Ag4O2N2S in Pna21 by DFT-r2SCAN → electron effective mass along [010] 0.45 mₑ, electron effective mass along a 0.63 mₑ, me*[001] 0.67 mₑ
CdHgZn2Se4 in R3m by Stillinger-Weber (force field) → min. optical phonon freq. at Γ (imag. as negative) 38.46 cm-1
Mn2Hf in P6_3/mmc, hexagonal by DFT-r2SCAN → ⟨q_Bader⟩(Hf) 1.15 e, ⟨q_Bader⟩(Mn) -0.58 e
Fe3AlC in R-3m by DFT-r2SCAN → electric field gradient (EFG) Vzz at carbon nuclei 0.07 ×10²¹ V/m², C-site field-gradient asymmetry parameter 0.00
SnV3Cl8 in R-3m by r2SCAN+U+rVV10 → cell volume per atom 23.9 Å³/atom
Sb segregated at the SiO2/Si(001) interface on the Si site, graded interface model, at a coverage of 0.84 × 10¹⁴ atoms cm⁻² by DFT-r2SCAN (remark: a nearly equal site gives another shift; an idealized interface; this method failed its lab check) → interfacial segregation energy (Si bulk reference) 0.01 eV
YTbRb2O4 in P-3m1, trigonal, terbium on the rubidium site (TbRb) by r2SCAN with HSE06 band edges (remark: 4f levels left out) → (+/2+) thermodynamic transition level above the valence band edge 4.32 eV, (+/2+) thermodynamic transition level below the conduction band edge 0.98 eV, (0/+) thermodynamic transition level above the valence band edge 4.68 eV, (0/+) thermodynamic transition level below the conduction band edge 0.62 eV, (-/0) thermodynamic transition level above the valence band edge 5.07 eV, (-/0) thermodynamic transition level below the conduction band edge 0.24 eV
Gd2Al3Ge4 in Cmce by DFT-r2SCAN → site-resolved magnetic moment (Gd) 7.09 μB
PbLi2I4 in C2/m, monoclinic by r2SCAN+rVV10 → m* of holes at 9° from the a-axis 0.61 mₑ, hole effective mass along b 0.77 mₑ, hole effective mass at 9° from the c* axis 1.5 mₑ
MgSbO2F in P2_1/m, monoclinic, +2% axial strain along [001] at fixed cross-section by DFT (LDA) → energy relative to the unstrained structure 1.999 meV atom⁻¹, stress along the uniaxial loading direction (positive for tension) 2.991 GPa
BaAg2InSe4 in I-42m by r2SCAN+rVV10 → ΔEf -0.89 eV atom⁻¹
AgPdBaGe2 in I-4m2, tetragonal by DFT-r2SCAN → modulus of the palladium nuclear quadrupole coupling e²Qq/h 65.7 MHz, highest-frequency Pd NQR line 19.7 MHz, electric field gradient (EFG) Vzz at silver nuclei 3.64 ×10²¹ V/m², Ag-site field-gradient asymmetry parameter 0.00, electric field gradient (EFG) Vzz at germanium nuclei 6.08 ×10²¹ V/m², Ge-site field-gradient asymmetry parameter 0.30
(101) Zn15Li17N16 surface in Cmm2, orthorhombic by DFT-r2SCAN → surface formation energy 0.95 J/m2
alpha-NiMoO4 in C2/m by DFT-HSE06 → max. abs. magnetic moment per Ni atom (within atomic spheres) 1.71 μB [lab value: ordered moment 1.62 μB (for Ni, 1.5 K, neutron powder diffraction)]
(010) CoRuBaO5 surface in C2/c, monoclinic, 9.3 Å thin film by DFT-PBEsol (remark: doubtful) → surface formation energy 1.57 J/m2
Ag3MgCa3 in C2/m, monoclinic by DFT-r2SCAN → worst-axis resistivity scaling figure of merit ρ0 × λ 21.8 ×10⁻¹⁶ Ω m²